Simulation summary

When Na3ThPa2Te6 [P-1] is calculated with r2SCAN+rVV10, the energy above the convex hull is 35 meV per atom, the cohesive energy E_c is 4.35 eV atom⁻¹, the electronic density of states at the Fermi level N(E_F) is 0.26 per eV per atom, the bare electronic specific heat coefficient γ is 7.3 mJ/(mol K²), the mass per unit volume is 6.67 g/cm³ and the energy of formation including the spin-orbit interaction is -1.132 eV atom⁻¹.

We ran r2SCAN+rVV10 on BiRuLa3 [#6] and found that its energy above the convex hull is 60 meV per atom, its cohesive energy E_c is 5.06 eV atom⁻¹, its electronic density of states at the Fermi level N(E_F) is 0.69 per eV per atom, its bare electronic specific heat coefficient γ is 8.15 mJ/(mol K²), its mass per unit volume is 7.84 g/cm³ and its energy of formation including the spin-orbit interaction is -0.663 eV atom⁻¹.

We ran DFT (r2SCAN) on Mo2W2V [#166] and found that its energy above the convex hull is 0.0 meV per atom, its cohesive energy E_c is 6.47 eV atom⁻¹, its electronic density of states at the Fermi level N(E_F) is 0.44 per eV per atom, its bare electronic specific heat coefficient γ is 5.20 mJ/(mol K²), its mass per unit volume is 13.27 g/cm³ and its energy of formation including the spin-orbit interaction is -0.084 eV atom⁻¹.

We ran DFT (r2SCAN) on Sc2YS4 [#63] and found that its energy above the convex hull is 19 meV per atom, its cohesive energy E_c is 5.70 eV atom⁻¹, its electronic density of states at the Fermi level N(E_F) is 0.41 per eV per atom, its bare electronic specific heat coefficient γ is 6.72 mJ/(mol K²) and its mass per unit volume is 3.59 g/cm³.

When Mn3CaP2 [#12] is calculated with DFT (r2SCAN), the energy above the convex hull is 134 meV per atom, the cohesive energy E_c is 3.78 eV atom⁻¹, the electronic density of states at the Fermi level N(E_F) is 0.28 per eV per atom, the bare electronic specific heat coefficient γ is 4.02 mJ/(mol K²) and the mass per unit volume is 4.19 g/cm³.

When Pd11SrSi [#12] is calculated with DFT (r2SCAN), the energy above the convex hull is 32 meV per atom, the cohesive energy E_c is 4.30 eV atom⁻¹, the electronic density of states at the Fermi level N(E_F) is 0.89 per eV per atom, the bare electronic specific heat coefficient γ is 27.2 mJ/(mol K²) and the mass per unit volume is 9.99 g/cm³.

When BiSnRb3Sb2 [#8] is calculated with r2SCAN+rVV10, the energy above the convex hull is 28 meV per atom, the cohesive energy E_c is 2.47 eV atom⁻¹, the electronic density of states at the Fermi level N(E_F) is 0.03 per eV per atom, the bare electronic specific heat coefficient γ is 0.49 mJ/(mol K²), the mass per unit volume is 4.76 g/cm³ and the energy of formation including the spin-orbit interaction is -0.456 eV atom⁻¹.

When CuSbSe2 (Pnma) is measured, the formation enthalpy is -98.4 kJ/mol (at 298 K, by electromotive force measurements). When CuSbSe2 [Pm] is calculated with r2SCAN+rVV10, the energy above the convex hull is 90 meV per atom, the cohesive energy E_c is 3.24 eV atom⁻¹, the electronic density of states at the Fermi level N(E_F) is 0.03 per eV per atom, the bare electronic specific heat coefficient γ is 0.24 mJ/(mol K²), the mass per unit volume is 5.69 g/cm³ and the energy of formation including the spin-orbit interaction is -0.153 eV atom⁻¹.